Simulation summary

Crystal; Space group; System; Functional; Remark; Theoretical VBM–CBM gap [eV]; experiment
Co2 Hf1 Si2; I4/mmm; -; r2SCAN+rVV10; -; 0.00; -
ordered LiAl0.5Ga0.5I4; C2; -0.75% [001] uniaxial strain; DD-PBE0; -; 4.87; -
Ba1 Fe2 N4 Ni2; P2; -; r²SCAN; -; 0.00; -
rhombohedral perovskite KNbO3; -; -; HSEsol; -; 3.63; -
C3H5F5N2O2V2; P2_1; -; HSE06; -; 4.38; -
Bi1 Ca1 O5 Ta1; P2_1; -; r2SCANh; -; 4.40; -
Ge2 Pb1 Sn1; Pmc2_1; -; PBEsol+D3(BJ); -; 0.00; -
B3 Ir4 Zn1; Pmmm; -; r²SCAN; -; 0.00; -
Ag2 Mg1 Sc3; P4/mmm; -; TPSS; -; 0.00; -
MoO3; Cmcm; +2% uniaxial strain along [100]; rev-vdW-DF2; doubtful: the gap is so narrow that the bands may be crossed or inverted; 0.07; unstrained MoO3 (orthorhombic, Pnma): band gap 3.03 eV (powder, UV-vis diffuse reflectance)
C26H24N2O10S2Zn; P-1; -; r2SCAN+rVV10; -; 2.65; -
Br1 F2 Rb1; R-3m; biaxially strained by -2.25% in the (0001) plane, cell otherwise fixed; HISS; -; 5.48; -
Ca1 Ni1 Rh1; Imma; -; r²SCAN; -; 0.00; -
Mg2 O6 V1 W1; P2_1/c; -; HSE06; -; 1.23; -
ordered InAs0.875P0.125; F-43m; -; GW (G0W0 from HSE06); -; 0.64; -
Cu2 La1 Lu1 O2 Se2; P4mm; -2.4% [100] uniaxial strain; PBEsol; -; 1.04; -
c-Zr3N4; I-43d; on the r2SCAN structure; CAM-B3LYP; -; 4.39; "band gap 1.6 eV (cubic Th3P4 type, direct; spectroscopy combined with theory, soft X-ray spectroscopy)"
S3 Si1 Tl2; C2/m; lattice fixed to that of Cs2SiS3; HSE12s; -; 3.27; unstrained S3 Si1 Tl2 (P-1): band gap 2.6 eV
Sr2MgPd4Ga3; P-4m2; -; r²SCAN; -; 0.00; -
Ce2 O10 U3; P-1; -; HSE06; -; 0.28; -
Si2 Zr3; P4/mbm; -; PBEsol; -; 0.00; -
Pt1 S2 Se4 Zr2; P3m1; -; LDA; doubtful: the gap is so narrow that the bands may be crossed or inverted; 0.11; -
Fe2PaVO8; I-4m2; -; HSE06; -; 1.88; -
cubic AlSb; -; -2% [111] uniaxial strain; revPBE0; -; 2.29; unstrained AlSb (F-43m): band gap 1.6 eV (300 K)
C1 Fe1 Hf1; P-62m; -; r²SCAN; -; 0.00; -
Al3 Ta2; C2/m; -; r²SCAN; -; 0.00; -
Zr4MnFe3; P4/mmm; -; HSE06; -; 0.00; -
Cd3Zn2Te5; R3m; +1.5% uniaxial strain along [11-20]; HSE06; -; 1.54; Zn0.40Cd0.60Te (alloy, F-43m): band gap 1.84 eV (film, 4.5 K, exciton photoluminescence plus binding energy)
IrTe6I3; R-3c; -; HSE06; -; 1.30; -
RhNiP; P-62m; -; HSE06; -; 0.00; -
ordered HfSnS3.5Se0.5; P3m1; -; GW (G0W0 from r2SCAN); -; 1.68; -
SrMn3(BO3)4; C2; -; HSE06; -; 0.92; -